Simulation summary

compound, space group, system, method, remark, calculated band gap [eV], measured
Ge(BF4)2, C2/m, -, HSE06, -, 6.88, -
RuMoSi, "I4mm, No. 107", -, HSE06, -, 0.00, -
CsRhSe2, R3m, -, HSE06, -, 1.86, -
ZnCd₂Mg₃Te₆, "P4̄m2, No. 115", "ε_[001] = +1.5%, uniaxial", HSE06, -, 2.31, -
BeCd₂O₃, "P2₁, No. 4", -, r2SCAN, -, 0.80, -
In₃NiAg₁₂, "P4/mmm, No. 123", -, r2SCAN, -, 0.00, -
TiMo3S2Se6, P3m1, "-4.5% biaxial strain in the (0001) plane, other dimensions held", r2SCAN+D3(BJ), -, 0.00, -
CaMgO₂ (calcium magnesium oxide), "Pmmn, No. 59", -, GW (G₀W₀@r2SCAN), -, 7.00, -
TiIn₂F₆, "P3̄m1, No. 164", -, HSE06, -, 4.03, -
Hg3Se2Cl2, I213, -, r2SCAN+rVV10, -, 2.22, band gap = 3.2 eV (diffuse reflectance)
ScGeO, P4/nmm, -, r2SCAN, -, 0.00, -
SrCoS₂O₈, "R3̄, No. 148", -, HSE06, -, 5.05, -
ZnCo₂Gd₃, "P4/mmm, No. 123", with the lattice vectors of Lu₃Co₂Zn, HSE06, -, 0.00, -
YVO₄ (yttrium orthovanadate), "I4₁/amd, No. 141", pressure: 1.5 GPa, DD-r2SCANH, -, 5.34, "YVO4 (I41/amd) at ambient pressure: optical gap = 4.0 eV (absorption edge, approximate)"
PrSiP₃, "Pna2₁, No. 33", -, HSE06, 4f levels left out, 0.86, -
KAl(CO3)(OH)2, Cmcm, -, HSE06, -, 7.22, -
Ni₅Se₄O₁₂Cl₂, "P1̄, No. 2", -, HSE06, -, 4.18, -
RuO₄ (ruthenium tetroxide), "C2/c, No. 15", ε_biax = -1% in the (100) plane, rev-vdW-DF2, -, 2.31, -
Pd₂Se, "P6₃/mmc, No. 194", -, r2SCAN, -, 0.00, "Pd2Se (phase not stated): band gap = 0 eV (a metal, no gap)"
PtTlF₆, "R3̄, No. 148", -, HSE06, -, 2.28, -
NbLaSi₃, "P6₃/mmc, No. 194", -, PBEsol, -, 0.00, -
Cu₂Fe₃Co₃, "Cmmm, No. 65", -, HSE12s, doubtful: the cell isn't fully relaxed, 0.00, -
TcTe₂O₆, "P4bm, No. 100", -, r2SCAN, -, 1.52, -
Ni₂IrLa(112̄0) surface, "R3m, No. 160", 8.4-Å-thick slab, LDA, -, 0.00, -
rhombohedral bismuth, -, "(101̄0) in-plane biaxial strain of +2%, no out-of-plane cell relaxation", HSE06, -, 0.00, "unstrained Bi (R-3m): smallest direct gap = 0.01 eV (semimetal, gap at L point, approximate)"
NbTaP₂, "Pmm2, No. 25", ε_biax = +1.5% in the (010) plane, HSE12s, -, 0.00, -
AgKO, "I4/mmm, No. 139", -, an optimally tuned hybrid with spin-orbit coupling, -, 3.52, -
Al₂RuCu, "P4/mmm, No. 123", "m/n superlattice, m = 4, n = 4", HSE06, -, 0.00, -
W₂Nb₅, "I4/mmm, No. 139", -, r2SCAN, -, 0.00, -
Ti₄O, "Pm3̄m, No. 221", with the lattice vectors of Zr₄O, PBEsol, -, 0.00, -
Fe₂LuO₄, "R3̄m, No. 166", -, r2SCANh, -, 1.16, "optical gap = 0.5 eV (roughly, the onset of charge transfer from Fe²⁺ to Fe³⁺, at an unstated temperature, from optical transmittance, on a single crystal)"
KAsSe₂, "Cc, No. 9", structure relaxed with r2SCAN+rVV10, "G₀W₀@r2SCAN, plus r2SCAN's shift by spin-orbit coupling", -, 2.76, -